Formula & Space group & System & Theory & Result & experimental value \\
\hline
P63/mmc Mg3BN3(10-10) on P42/nmc HfO2(100) & - & - & r2SCAN+rVV10 with HSE06 band edges & valence-band offset (Mg$_3$BN$_3$ minus HfO$_2$) 1.97 eV; conduction-band offset (Mg$_3$BN$_3$ minus HfO$_2$) -1.76 eV & - \\
tetragonal Ag$_2$ZnF$_8$ & P4/mcc, #124 & - & r²SCAN & net magnetic moment μ 0.00 Bohr magnetons per atom & - \\
D88 pentatitanium trisilicide & - & - & r²SCAN & a-axis lattice constant 7.446 angstrom; c lattice constant 5.109 angstrom & a = 7.47 Å (hP16) \\
tetragonal KBi$_4$F$_{13}$ & I-4, #82 & fluorine self-interstitial & r2SCAN with HSE06 band edges & number of unpaired electrons (q = +1) 0.00; number of unpaired electrons (q = 0) 1; number of unpaired electrons (q = -1) 0.00 & - \\
FeRu2O6 & P42/mnm & - & r²SCAN & mean Fe spin magnetic moment including the spin polarization it induces 2.84 μ_B & - \\
anatase-type zirconia & I4$_1$/amd, #141 & - & r²SCAN & cell volume per atom 14.4 Å³ per atom & ZrO2 (P21/c): volume 11.88 Å³/atom (diffraction) \\
BaV2O6·H2O & P212121 & - & r2SCANh & a-axis lattice constant 7.375 angstrom; unit-cell parameter b 8.975 angstrom; c lattice constant 9.796 angstrom & - \\
monoclinic lithium hexatitanate & C2/m, #12 & - & r²SCAN & C11 206 GPa; C12 82.9 GPa; C13 93.1 GPa; C22 245 GPa; C23 98.0 GPa; C33 299 GPa & - \\